At the DFT (r2SCAN) level, VIr5Ga4 [No. 123] shows an average V Bader charge of 1.30 e, an average Ir Bader charge of -0.95 e and an average Ga Bader charge of 0.87 e. According to DFT (r2SCAN), Sr4AuIn3 [P4/mmm] has a per-atom electron population of the occupied Au(5d) states of 9.9, a centre of gravity of the occupied Au 5d states with respect to the Fermi energy of -4.33 eV, a per-atom electron population of the occupied In(5s) states of 1.6, a centre of gravity of the occupied In 5s states with respect to the Fermi energy of -5.14 eV, a per-atom electron population of the occupied In(5p) states of 2.7 and a centre of gravity of the occupied In 5p states with respect to the Fermi energy of -1.18 eV. Experimentally, BaSiO3 (P212121) has a static permittivity of 11.1 (polycrystal, 92.4% dense, Hakki-Coleman resonator). At the DFT (r2SCAN) level, BaSiO3 [No. 166] shows a ⟨ε∞⟩ of 3.70, an average static dielectric constant of 21.0, an average polar optical phonon energy ħω_po of 71 meV and an average phonon energy of 49 meV. According to DFT (r2SCAN), Mg15Co [No. 187] has a Fermi-level DOS projected onto Co 3d orbitals (per eV per Co atom) of 0.60. According to DFT (r2SCAN), Sn8Ge7Si [No. 156] (ε_biax = +1% in the (11-20) plane) has a lattice parameter along the a axis of 4.339 Å, a c-axis length of 28.78 Å, a D_calc of 5.304 g/cm³, an average nearest-neighbor distance of 2.615 Å, a minimum distance from Si to its nearest neighbors of 2.616 Å and a maximum first-shell Si–neighbour separation r_max of 2.647 Å. According to r2SCAN shifted to the HSE06 gap, CaLuAl3O7 [No. 4] has a static refractive index n(0) of 1.72, an electronic dielectric constant of 2.97, a refractive index n (λ = 589 nm) of 1.74, a long-wavelength birefringence of 0.013, a birefringence at 589 nm of 0.015 and a constringence of 56. According to r2SCAN+rVV10, a film of Ni (111) on Al-terminated Ti2AlN (0001) (remark: this method failed its lab check) has an interfacial cleavage energy of 4.26 J/m^2, a work of adhesion (capped at twice the metal surface energy) of 4.26 J/m^2 and a contact angle (CA) of 43 °. Experiment gives Ca3Cr2Si3O12 (Ia-3d) a C44 of 84 GPa (uvarovite, garnet, single crystal, 298 K). According to r2SCAN+U, uvarovite (Ca3Cr2Si3O12) has a C33 of 310 GPa, a C44 of 86.0 GPa and a C66 of 86.0 GPa. Experimentally, CuAlS2 (I-42d) has a refractive index of 2.4 (chalcopyrite). According to hybrid DFT (HSE06), chalcopyrite CuAlS2 [No. 122] has a strong-absorption onset (α = 10 μm⁻¹) of 4.191 eV, a power reflection coefficient at 589 nm of 17.78 %, a refractive index n (λ = 589 nm) of 2.458, a k at 589 nm of 0.000, a refractive index n (λ = 193 nm) of 2.319 and a k at 193 nm of 1.050. According to PBEsol+DMFT, RuCo2Ni2 [C2/m] has a largest screened d-shell local moment in the paramagnetic phase of 0.807 μB, a maximum short-time (τ = 0) d-shell moment of 1.637 μB and a mass enhancement m*/m of 2.065. According to PET-OMat-S+D3(BJ) (machine-learned potential), GeBiTe2Se [No. 5] (ε_biax = -0.5% in the (001) plane) has an E_strain of 0.316 meV atom⁻¹ and an average in-plane stress (tensile positive) of -0.330 GPa. At the r2SCAN+rVV10 with HSE06 band edges level, C (111) [Fd-3m] with a ZnS (0001)A [P63mc] [4H polytype] overlayer shows a VBO (ZnS relative to C) of 0.624 eV and a CBO (ZnS relative to C) of -1.24 eV. According to B1WC, CdHg2ZnTe4 [P-4m2] (-1% biaxial strain in the (110) plane) has a computed lowest direct bandgap of 0.667 eV. According to DFT (r2SCAN), recoil-free γ-ray resonance absorption by tin-119 in La2Cu4Sn3Ge [No. 115] has a mean isomer shift δ with respect to CaSnO3 or SnO2 of 1.79 mm/s. At the r2SCAN+rVV10 level, the (1 1 0) face of Rb3BP2 [No. 15] (terminated by RbP over Rb) shows a surface energy γ of 0.31 J/m^2. According to hybrid DFT (HSE06), Li2TaBiO6 [No. 146] has a lowest optical-branch frequency at the BZ center (negative for an imaginary mode) of 154.5 1/cm. According to r2SCAN+rVV10, Pb4SeS3 [No. 166] has an atomic volume of 26.9 Å3/atom. According to r2SCAN+rVV10, the (1 0 -1) face of CsOH·3H2O [No. 14] (terminated by H over CsH) has an occupied surface-state energy relative to the VBM of 0.38 eV and a half the trace of the surface stress tensor (tensile positive) of 0.2 N/m. According to r2SCAN and r2SCAN+rVV10, Sr3Ca3As4P2 [No. 189] has a static εr of 11.6. At the r2SCAN+rVV10 level, Ba3Al2S6 [No. 15] shows a maximum phonon frequency of 520 1/cm, a highest long-wavelength LO phonon frequency ωLO of 520 1/cm, a ⟨ωph⟩ of 205 1/cm, a Debye temp. (from avg. phonon frequency) of 393 K, a maximum phonon gap width Δω_max of 66 1/cm and a phonon zero-point energy EZP of 38.1 meV atom⁻¹. At the r2SCAN with HSE06 band edges level, a barium vacancy defect in Ba3Sc4O9 [No. 166] (6c site (0, 0, 0.42), most favorable growth conditions for this defect) shows a formation energy at the VBM for charge state +2 of 2.91 eV, a formation energy at the VBM for charge state +1 of 3.14 eV, a formation energy at the VBM for charge state 0 of 3.50 eV, a formation energy at the VBM for charge state -1 of 4.02 eV and a formation energy at the VBM for charge state -2 of 4.71 eV. At the DFT (r2SCAN) level, La2RhCu [No. 11] shows a bare intraband plasma frequency ħω_p of 3.98 eV, a lowest principal unscreened plasma frequency of 3.39 eV, a −Re(ε)/Im(ε) at a wavelength of 633 nm of 0.03, a solar absorptance at zero transmittance of 43 %, a VLT (10 nm film) of 26 % and an interband ε2 averaged over 800–2500 nm of 26. According to DFT (r2SCAN), Sr3Cu2RhO9 [No. 164] (remark: With all its spins parallel, the crystal lies 35 meV per spin above this order in r2SCAN, which is far less than in the model. So its spins don't follow the model, and none of these values can be relied on) has a paramagnetic Curie temperature θp of -157 K. According to DFT (r2SCAN), Ta4AuZnC2 [No. 187] has a Vzz at the Zn nucleus of -8.62 ×10²¹ V/m², a η of the EFG at Zn of 0.00, an absolute value of the nuclear quadrupole coupling constant of zinc of 25.4 MHz, a highest pure quadrupole resonance frequency of zinc of 7.63 MHz and a η of the EFG at C of 0.00. At the r2SCAN with spin–orbit coupling level, BiGeTe3 [No. 12] (remark: The undoped crystal's own electrons and holes change the coefficient by 10 μV/K or more up to 10²⁰ per cm³ at 300 K, up to 10²¹ at 600 K and up to 10²¹ at 900 K, and the second set's often at heavier doping and lower temperature too. Those values, of which some even have their sign reversed, hang on the overlap, and on giving electrons and holes the same relaxation time. r2SCAN can close a real gap. HSE06 gives these bands no gap) shows a S (undoped, highest-σ direction, 600 K) of -99 uV/K, a S (undoped, highest-σ direction, 900 K) of -102 uV/K, a zero-doping Seebeck coefficient at 300 K in the second most conductive principal direction of 154 uV/K, a zero-doping Seebeck coefficient at 600 K in the second most conductive principal direction of 173 uV/K and a zero-doping Seebeck coefficient at 900 K in the second most conductive principal direction of 177 uV/K. At the r2SCAN+rVV10 with HSE06 band edges level, a carbon vacancy defect in C22H12N4 [No. 2] (Wyckoff position 2i (0.04, 0.71, 0.53), chemical potentials set by the decomposition products) shows a formation energy at the VBM for charge state +1 of 0.57 eV and a formation energy at the VBM for charge state 0 of 0.32 eV. At the HSEsol level, GeSi2 [No. 74] shows a computed lowest direct bandgap of 1.472 eV. At the r2SCAN+rVV10 level, Lu2Se2S [Fddd] shows a bulk modulus K of 53 GPa. At the r2SCAN+rVV10 level, glassy Ta0.68Nb0.18Al0.14O2.36 (remark: a learned potential made the glass) shows a vibrational specific heat (harmonic, T = 500 K) of 0.403 kJ/(kg K) and a vibrational specific heat (harmonic, T = 600 K) of 0.419 kJ/(kg K). According to DFT (r2SCAN), Ca12MnV7O32 [P1] has an atomic volume of 12.6 Å3/atom. According to DFT (r2SCAN), NbZnGa2 [I-4m2] has a maximum ρλ over the transport axes of 16.5 ×10⁻¹⁶ Ω m². According to DFT (r2SCAN), ZrOF2 [No. 52] has an electron effective mass of 2.00 mₑ.